Simulation summary

HSE06@PBE run on orthorhombic barium chloride (space group Pnma), (001) surface, 18.7 Å thick layer finished: computed E_g^dir = 6.403 eV
SCAN run on ZrSSe (space group Imma) finished: computed E_g^dir = 0.359 eV
HSE06@PBE run on spinel ZnIn2O4 (space group Fd-3m) finished: computed E_g^dir = 2.869 eV
GW (G0W0 from PBE) run on rocksalt calcium telluride (space group Fm-3m), at p = 1.5 GPa finished: computed E_g^dir = 3.876 eV
DFT (LDA) run on cubic diamond (carbon) finished: computed E_g^dir = 5.640 eV [experiment: smallest direct gap = 7.3 eV (diamond)]
DFT-PBE run on antifluorite sodium sulphide finished: computed E_g^dir = 2.459 eV
HSE06@PBE run on NaLi2Bi (space group Fm-3m), keeping the NaLi2Sb lattice finished: computed E_g^dir = 1.504 eV
PBE0 run on rocksalt potassium fluoride, at p = 9 GPa finished: computed E_g^dir = 10.25 eV [experiment: KF (NaCl structure, Fm-3m) at ambient pressure: band gap = 11.0 eV (approximate value)]
HSE06@PBE run on Cs3Bi (cesium bismuthide) (space group Fm-3m) finished: computed E_g^dir = 1.210 eV
GW (G0W0 from PBE) run on Al2AsSb (space group P-4m2), uniaxially strained by -1.2% along [001] finished: computed E_g^dir = 1.290 eV
DFT-HSE06 run on SrO (space group P4/nmm) finished: computed E_g^dir = 4.718 eV [experiment: SrO (phase not stated): smallest direct gap = 5.79 eV (2 K, at X)]
DFT-PBEsol run on KInSe2 (space group I4/mcm) finished: computed E_g^dir = 1.737 eV [experiment: KInSe2 (C2/c): optical gap = 2.71 eV (at an unstated temperature, from a Tauc plot of absorption, on a film)]